| crystal | space group | case | functional | computed direct gap Eg,dir [eV] | observed |
|---|---|---|---|---|---|
| fluorite-type SrCl2 | - | - | GW (G₀W₀@LDA) | 8.057 | band gap = 7.5 eV (Cl K and L2) |
| InGa6AlN8 | Pm | +1% biaxial strain in the (010) plane | HSE06@PBE | 2.553 | - |
| ZnKSb | P-6m2 | - | GW (G₀W₀@PBEsol) | 1.279 | - |
| SnZrSrBaO6 | F-43m | +1.6% equibiaxial strain in (001) | DFT (PBEsol) | 4.060 | - |
| 2H-AlP | - | - | HSE06@PBE | 3.224 | AlP (cubic, F-43m): smallest direct gap = 3.6 eV (4.2 K, at Γ point) |
| ScInN2 | P4/mmm | -2% biaxial strain in the (001) plane | DFT (r2SCAN) | 1.470 | - |
| zincblende MgSe | F-43m | - | GW (G₀W₀@PBE) | 4.139 | band gap = 4.05 eV (zinc blende, 300 K) |
| HgCdSSe | P3m1 | - | PBE0 | 1.096 | - |
| CaO | - | +3% [001] uniaxial strain | GW (G₀W₀@PBE) | 6.328 | unstrained CaO (NaCl type, Fm-3m): smallest direct gap = 6.88 eV (single crystal, 2 K, direct gap at X point) |
| beta-Li2SO4 | P2_1/c | -2% [010] uniaxial strain | HSE06@PBE | 7.997 | - |
| cubic SrF2 | Fm-3m | (110) surface, 10.2 Å film | PBE0@PBE | 8.157 | - |
| CdTe | - | +2.4% equibiaxial strain in (001) | DFT (r2SCAN) | 1.009 | unstrained CdTe (β, F-43m): band gap = 1.44 eV (300 K) |
| PtNa2O2 | Immm | +1% [001] uniaxial strain | DFT (PBE) | 1.929 | - |
| PtHfSi | F-43m | +1.5% biaxial strain parallel to (111), zero out-of-plane strain | GW (G₀W₀@PBE) | 2.324 | - |
| antifluorite Be2C | - | +1.6% equibiaxial strain in (001) | HSE06@PBE | 4.773 | - |
| Föppl-structure LiO | - | pressurized to 6 GPa | GW (G₀W₀@PBE) | 5.463 | LiO (P63/mmc) at ambient pressure: optical gap = 3.0 eV (powder, 295 K, UV/Vis diffuse reflectance) |